Gd3PtP3 (space group P63/mmc) was studied in r²SCAN, where its bulk modulus K equals 104 GPa.
Ru2OF5 (space group P3_121) was studied in r²SCAN, where its bulk modulus K equals 58 GPa.
Cu4Mg8Y (space group I4/mmm) was studied in r²SCAN, where its bulk modulus K equals 60 GPa.
Within r²SCAN+U, Na3CrF6 (space group P21/c) is found to have a bulk modulus K of 54 GPa.
Within r²SCAN, GaPdSb (space group F-43m) is found to have a bulk modulus K of 99 GPa.
Within GGA-PBEsol, GaAgSeS (space group Pmm2) ((3,3) superlattice) is found to have a bulk modulus K of 66 GPa.
Within revPBE, natalyite (VNaSi2O6) is found to have a bulk modulus K of 107 GPa. Experimentally, it has a bulk modulus of 114.7 GPa (single crystal, single-crystal XRD in diamond-anvil cell to 11 GPa).
Within r²SCAN, ScTiCuZn (space group F-43m) is found to have a bulk modulus K of 103 GPa.